First-principles data

Nb2GeC MAX phase (P6_3/mmc, hexagonal) by HSE03 -> calculated band gap 0.00 eV; vs experiment: band gap 0 eV (a metal, no gap)
pyrite-type MgO2 by DD-PBE0 -> calculated band gap 8.41 eV; vs experiment: MgO2 (Pa-3): optical gap 4.41 eV (nanostructure, UV-Vis absorption)